Calculated properties

With r2SCAN+rVV10, we obtain for the rubidium samarium sulfide RbSmS2 (space group R-3m) (600 K) a κL along a of 2.2 W/mK, a phonon thermal conductivity along b of 2.2 W/mK and a lattice thermal conductivity along [001] of 1.3 W/mK.
Calculations on MgPtTeO6 (space group P42nm) (at 600 K) with DFT-r2SCAN yield a κph of 12 W/mK, a phonon thermal conductivity of the isotopically pure crystal of 12 W/mK, a lattice thermal conductivity κL for 100 nm grains of 7.5 W/mK, a thermal diffusivity of the lattice of 3.4 mm²/s, a CV per unit volume of 3.45 MJ/(m³ K) and a heat-capacity-weighted mean anharmonic linewidth relative to frequency (%) of 1.7.
With DFT-r2SCAN, we obtain for paracelsian-type SrGa2Si2O8 (600 K) a κph of 1.7 W/mK, a phonon thermal conductivity of the isotopically pure crystal of 1.7 W/mK, a lattice thermal conductivity κL for 100 nm grains of 1.4 W/mK, a thermal diffusivity of the lattice of 0.66 mm²/s, a CV per unit volume of 2.63 MJ/(m³ K) and a heat-capacity-weighted mean anharmonic linewidth relative to frequency (%) of 3.7.
Calculations on thortveitite-type scandium pyrosilicate (300 K) with DFT-r2SCAN yield a κL along a of 10 W/mK, a phonon thermal conductivity along b of 9.1 W/mK and a lattice thermal conductivity along [001] of 10 W/mK. In experiments on it, the thermal conductivity is 9.3 W/(m K) (polycrystal, 295 K, steady-state thermoreflectance).
Calculations on Ag2ZrTeO6 (space group R-3) (at 600 K) with DFT-r2SCAN yield a κL along a of 2.2 W/mK, a phonon thermal conductivity along b of 2.2 W/mK and a lattice thermal conductivity along [001] of 2.2 W/mK.
With r2SCAN+rVV10, we obtain for the rubidium dysprosium chloride RbDy2Cl7 (space group Pnma) (300 K) a κph of 0.68 W/mK, a phonon thermal conductivity of the isotopically pure crystal of 0.69 W/mK, a lattice thermal conductivity κL for 100 nm grains of 0.61 W/mK, a thermal diffusivity of the lattice of 0.47 mm²/s, a CV per unit volume of 1.44 MJ/(m³ K) and a heat-capacity-weighted mean anharmonic linewidth relative to frequency (%) of 6.3.
Calculations on CaF2 (space group Fm-3m) (at 600 K) with DFT-r2SCAN yield a κph of 5.1 W/mK, a phonon thermal conductivity of the isotopically pure crystal of 5.1 W/mK, a lattice thermal conductivity κL for 100 nm grains of 4.4 W/mK, a thermal diffusivity of the lattice of 1.7 mm²/s, a CV per unit volume of 2.98 MJ/(m³ K) and a heat-capacity-weighted mean anharmonic linewidth relative to frequency (%) of 6.3.
Calculations on the zinc beryllium selenide ZnBeSe2 (space group Pmn21) (300 K) with DFT-r2SCAN yield a κph of 18 W/mK, a phonon thermal conductivity of the isotopically pure crystal of 19 W/mK, a lattice thermal conductivity κL for 100 nm grains of 8.1 W/mK, a thermal diffusivity of the lattice of 9.8 mm²/s, a CV per unit volume of 1.84 MJ/(m³ K) and a heat-capacity-weighted mean anharmonic linewidth relative to frequency (%) of 0.66.